Simulation summary

Crystal & Space group & Case & lab value & Method & Remark & Result \\
\hline
SnWSe4 & C2/m & - & - & HSE06 & - & mean density of states in a window of roughly ±0.2 eV centred on E$_{F}$ 0.252 states/eV per atom \\
Sc$_{3}$NiAl$_{5}$ & P-62m & constrained to the La$_{3}$NiAl$_{5}$ lattice & - & LDA & - & mean density of states in a window of roughly ±0.2 eV centred on E$_{F}$ 0.456 states/eV per atom \\
CoCuAl2 & I4/mmm & - & - & r²SCAN & - & mean density of states in a window of roughly ±0.2 eV centred on E$_{F}$ 0.466 states/eV per atom \\
BaFe2PAs & I4mm & +1.5% uniaxial strain along [100] & - & WC & - & mean density of states in a window of roughly ±0.2 eV centred on E$_{F}$ 0.575 states/eV per atom \\
hafnium disilicide & P6$_{4}$22 & - & - & optB88-vdW & - & mean density of states in a window of roughly ±0.2 eV centred on E$_{F}$ 0.362 states/eV per atom \\
ZrPdGa & P-6m2 & - & - & r2SCAN+SOC & doubtful & mean density of states in a window of roughly ±0.2 eV centred on E$_{F}$ 0.656 states/eV per atom \\
L10 NiPt & - & shear strain of +3% between the [001] and [100] directions & unstrained Ni0.5Pt0.5 (alloy, Fm-3m): ordered moment 0.28 μB (for Ni, magnetic diffuse neutron scattering) & LDA & - & mean density of states in a window of roughly ±0.2 eV centred on E$_{F}$ 1.772 states/eV per atom; mean carrier speed at the Fermi energy 2.920 10⁵ m/s; degree of spin polarisation around E$_{F}$ -23.56 %; largest on-site spin moment 0.460 μB; total energy per atom referenced to zero strain 4.978 meV/atom; stress in shear 4.115 GPa \\
CaCu$_{4}$Sb$_{2}$ & R-3m & - & - & SOGGA & - & mean density of states in a window of roughly ±0.2 eV centred on E$_{F}$ 0.279 states/eV per atom \\